DFT results

crystal; space group; case; method; result; experiment
rock-salt potassium fluoride; -; vacancy-mediated fluorine self-diffusion, q = +1; RPA+ on HSE06's orbitals; migration barrier for a nearest-neighbor hop of 3.76 Å 0.73 eV; -
pyrite-type GeN2; -; holes; HSE06 + SOC; "max. power factor/τ (T = 300 K) 22 ×10¹⁰ W/(m K² s); max. power factor/τ (T = 600 K) 53 ×10¹⁰ W/(m K² s); max. power factor/τ (T = 900 K) 90 ×10¹⁰ W/(m K² s)"; -
Sr2BiAlO5; Pc; -; r²SCAN; calculated energy band gap 4.0 eV; -
intermetallic TiTaFePt; F-43m; constrained to the TiTaFeCo lattice; r²SCAN+rVV10; "mean density of states in a window of roughly ±0.2 eV centred on EF 0.993 states/eV per atom; average Fermi velocity 3.357 10⁵ m/s; spin polarisation of the electronic states near the Fermi level 2.02 %; max. atomic spin moment ms 1.910 μ_B"; -
neptunium titanium sulfide NpTi4S8; R-3m; -; r²SCAN; total DOS at the Fermi energy calculated with SOC 0.40 per eV per atom; -
scheelite-type barium molybdate(VI); -; -; r²SCAN0; cell volume per atom 17 Å³/atom; volume = 16.67 Å³/atom (298 K, diffraction)
SrHgRe2O8; C2/m; -; r²SCAN+rVV10; E_f -1.9 eV atom⁻¹; -
Ba4Si3Br2; P21/c; -; r²SCAN+rVV10 shifted to the HSE06 gap; "calculated offset of the absorption onset above the band gap 0.04 eV; direct absorption edge (α = 10 μm⁻¹) 1.07 eV; optical absorption coefficient for vertical transitions at a wavelength of 589 nm 24 per μm; ideal solar cell efficiency for a 0.5 μm thick absorber with direct absorption only 22.5 %"; -